Calculated properties

We ran r²SCAN on ScNiPdSi3 (I4/mmm) and found that its crystallographic density Dx is 5.45 g/cm^3, its formation energy ΔEcp relative to the most competing phases is 3 meV atom⁻¹, its atomisation energy per atom is 5.16 eV/atom and its D(EF) is 0.41 per eV per atom.

When BeSiO3 (Ibca) is calculated with a learned potential, on a structure that the potential relaxed and DFT didn't, the equilibrium volume V0 from ML force field relaxation only (no DFT relaxation) is 10.60 A^3/atom, the MLFF formation energy E_form of the MLFF-optimised structure without DFT re-optimisation is -3.133 eV/atom and the ΔE_MLIP vs. competing phases (MLIP-relaxed, not DFT-relaxed) is 50 meV atom⁻¹.

We ran GGA-PBE on CaGeSi (Cmcm) and found that its cell volume per atom is 23.0 A^3/atom.

We ran HSE on KLiMnTe2 (I-4m2) and found that its calculated smallest valence-to-conduction band separation at the same k-point is 3.06 eV.

When NdP3O9·3H2O (P-6) is calculated with r2SCAN+rVV10, the crystallographic density Dx is 3.17 g/cm^3 and the formation energy ΔEcp relative to the most competing phases is 36 meV atom⁻¹.

When LiZn12 (I4/mmm) is calculated with a learned potential, quasi-harmonic to first order, on a structure that the potential relaxed and DFT didn't, the MLIP-predicted CLTE at T = 300 K, averaged over the three axes is 27.3 ppm/°C, the MLIP-predicted mode-averaged Gruneisen parameter at T = 300 K is 2.13, the constant-volume temperature derivative of pressure at 300 K from a machine-learned force field is 5.49 MPa/K, the MLIP-predicted coefficient of thermal expansion αa at 300 K is 29.9 ppm/°C, the linear thermal expansivity parallel to b at T = 300 K (machine-learned force field) is 29.9 ppm/°C and the MLIP-predicted c-axis CTE at 300 K is 22.1 ppm/°C.

When Mg0.5Zn0.5O (alloy, P63mc) is measured, the band gap is 4.5 eV (film). We ran HSE06@PBE on ordered Mg0.5Zn0.5O (P3m1) (uniaxial [0001] strain of +1.5%) and found that its calculated minimum direct band gap is 3.545 eV.

We ran HSE on Rb5Sn2I3 (C2) and found that its calculated smallest valence-to-conduction band separation at the same k-point is 1.59 eV.